Simulation summary

Within DFT-r2SCAN, Mg4ZnTa3N8 (R-3m) is found to have a volume of 10 A^3/atom.
In experiments on RbF (Fm-3m), the volume is 22.43 Å³/atom (diffraction). Within DFT-r2SCAN, B1 RbF is found to have a volume of 22 A^3/atom.
In the lab, MgO (Fm-3m) shows a volume of 9.44 Å³/atom (diffraction). Within BLYP+D3, magnesium oxide (MgO) (P4_2/mnm) is found to have a volume of 13 A^3/atom.
Within DFT-PBEsol, Au2Al2Se3Te (C2) (at 6 GPa) is found to have a volume of 22 A^3/atom.
the Mg-Pd compound MgPd3 (Pmmn) was studied in DFT-PBEsol, where its volume equals 15 A^3/atom.
Hf3Zr2Sn (Cmmm) was studied in DFT-r2SCAN, where its volume equals 22 A^3/atom.
Within TM, the Zr-Ag-Cu compound Zr2AgCu (P4mm) (remark: doubtful: the cell isn't fully relaxed) is found to have a volume of 18 A^3/atom.
Within B3LYP, CsRbInBr5 (Pmmm) is found to have a volume of 44 A^3/atom.
Within DFT-r2SCAN, the La-Ir-Ga compound LaIrGa (P6_3/mmc) is found to have a volume of 22 A^3/atom.
Within DFT-r2SCAN, Fe5Ge3B (P6_3/mcm) is found to have a volume of 11 A^3/atom.
Within r2SCAN+rVV10, SrCuBr3 (Pna21) is found to have a volume of 28 A^3/atom.
Within DFT-r2SCAN, Fe2Pd3Pt4 (C2/m) is found to have a volume of 15 A^3/atom.
Al5P2AsSb2 (R3m) was studied in r2SCAN+SOC, where its volume equals 24 A^3/atom.
zirconium germanide (Zr5Ge3) (P6_3/mcm) was studied in revPBE, where its volume equals 20 A^3/atom.
Within DFT-r2SCAN, the Ba-Sr-Ga compound Ba2Sr2Ga3 (C2/m) is found to have a volume of 37 A^3/atom.
Within DFT-r2SCAN, ScCo2GaC (Cmcm) is found to have a volume of 13 A^3/atom.